First-principles data

Within DFT (r2SCAN), YPt₄CuAl₂ [R3̄m] is found to have a mean atomic volume of 17 Å³ per atom.
Within DFT (r2SCAN), Nb₅₄P [P4/mmm] (spin polarisation off) is found to have a mean atomic volume of 18 Å³ per atom.
Within r2SCAN+rVV10, C16H10BrN4O3Re [P-1] is found to have a mean atomic volume of 12 Å³ per atom.
Within r2SCAN+rVV10, NbPt₂Se₄Te₂ [Cm] (+0.5% uniaxial strain parallel to [010]) is found to have a mean atomic volume of 24 Å³ per atom.
B2 FeSi (under biaxial strain of +1% in the (111) plane) was studied in hybrid DFT (HSE06), where its mean atomic volume equals 10 Å³ per atom.
La₃Au₃Bi₄ [I4̄3d] (at 1 GPa) was studied in DFT (PBEsol), where its mean atomic volume equals 27 Å³ per atom.
When CeCr2B6 (Immm) is measured, the volume is 9.40 Å³/atom (diffraction). CeCr₂B₆ [Immm] was studied in DFT (r2SCAN), where its mean atomic volume equals 9 Å³ per atom.
Measurements on Co2TaGa (Fm-3m) find a volume of 12.99 Å³/atom (diffraction). Co₂TaGa [P6₃/mmc] was studied in DFT (r2SCAN), where its mean atomic volume equals 13 Å³ per atom.
OsSb3 [Im-3] was studied in DFT (r2SCAN), where its mean atomic volume equals 26 Å³ per atom.
Ca₁₀(AsO₄)₆Se [P3̄] was studied in DFT (r2SCAN), where its mean atomic volume equals 14 Å³ per atom.
Ag₁₂Re₄O₁₆Te₃Se [R3] was studied in DFT (r2SCAN), where its mean atomic volume equals 20 Å³ per atom.
Al₂ZrS₅ [I4₁/amd] was studied in r2SCAN+rVV10, where its mean atomic volume equals 20 Å³ per atom.
Within DFT (r2SCAN), FeSn₂Ge [P4₂/mnm] is found to have a mean atomic volume of 21 Å³ per atom.
Measurements on YPd2Sn (Fm-3m) find a volume of 18.81 Å³/atom (diffraction). YPd2Sn [Pna21] was studied in DFT (r2SCAN), where its mean atomic volume equals 21 Å³ per atom.
KAlSe₂ [I4̄2d] was studied in DFT (LDA), where its mean atomic volume equals 27 Å³ per atom.
Within r2SCANh, Lu₁₅MgTi₇TaO₄₀ [P1] is found to have a mean atomic volume of 14 Å³ per atom.
When VSiO(PO4)2 (P4/ncc) is measured, the volume is 12.02 Å³/atom (diffraction). VSiO(PO₄)₂ [P4/ncc] was studied in r2SCAN+U, where its mean atomic volume equals 12 Å³ per atom.
Within DFT (PBEsol), Ca₂IrRhZn₄ [Amm2] is found to have a mean atomic volume of 18 Å³ per atom.
Within DFT (r2SCAN), La3ZrN4 [P63/mmc] is found to have a mean atomic volume of 16 Å³ per atom.
RbPbF₃ [R3c] was studied in r2SCAN+rVV10, where its mean atomic volume equals 20 Å³ per atom.
Within DFT (r2SCAN), Sr₃WO₆ [C2/m] is found to have a mean atomic volume of 15 Å³ per atom.
TiNi₅P [P4/mmm] was studied in DFT (PBEsol), where its mean atomic volume equals 11 Å³ per atom.
Sr₂TaVO₆ [I4/mmm] was studied in r2SCAN+U, where its mean atomic volume equals 13 Å³ per atom.
Experiment gives LiBa4Ga5Se12 (P-421c) a volume of 27.35 Å³/atom (93 K, diffraction). LiBa₄Ga₅Se₁₂ [P4̄2₁c] was studied in HSE06+D3, where its mean atomic volume equals 26 Å³ per atom.